As measured, PbF4 (I4/mmm, Z = 2) is found to have a volume of the unit cell of 144.8 Å³.
As measured, AgInTe2 (I-42d, 16 atoms per cell) is found to have a volume of the unit cell of 524.5 Å³.
As measured, Th (fcc, Fm-3m, 4 atoms per cell, 293 K) is found to have a volume of the unit cell of 131.7 Å³.
AlBiCl6 (P21/c, Z = 4, diffraction) was studied experimentally, and its volume of the unit cell equals 953.4 Å³.
Cr5Si3B (D8_8, P63/mcm, Z = 2, approximate composition) was studied experimentally, and its volume of the unit cell equals 204.2 Å³.
Sr2GaSbO6 (double perovskite, I4/m, 20 atoms per cell) was studied experimentally, and its volume of the unit cell equals 243.2 Å³.
Re2Zr (MgZn2 type (C14), P63/mmc, Z = 4) was studied experimentally, and its volume of the unit cell equals 207.7 Å³.
KCaCO3F (P-6m2, Z = 1, 293 K, diffraction) was studied experimentally, and its volume of the unit cell equals 100.2 Å³.
Cs2HgBr4 (P21/c, Z = 4, 213 K, diffraction) was studied experimentally, and its volume of the unit cell equals 1120 Å³.
As measured, Ca2Al2Sn2O9 (Pbcn, Z = 4, 293 K, diffraction) is found to have a volume of the unit cell of 735.2 Å³.
As measured, BaPd5 (P6/mmm, Z = 1, powder X-ray diffraction) is found to have a volume of the unit cell of 114.1 Å³.
ThGeO4 (I41/amd, 24 atoms per cell, diffraction) was studied experimentally, and its volume of the unit cell equals 341.8 Å³.
CaF2 (Fm-3m, 12 atoms per cell, diffraction) was studied experimentally, and its volume of the unit cell equals 163 Å³.
K2SnBr6 (J1_1 (K2PtCl6 type), Fm-3m, 36 atoms per cell, diffraction) was studied experimentally, and its volume of the unit cell equals 1158 Å³.
V2Zn3O8 (Cmce, 52 atoms per cell, single crystal, single-crystal X-ray diffraction) was studied experimentally, and its volume of the unit cell equals 579.1 Å³.
K2FeF4 (K2NiF4 type, I4/mmm, Z = 2) was studied experimentally, and its volume of the unit cell equals 222.5 Å³.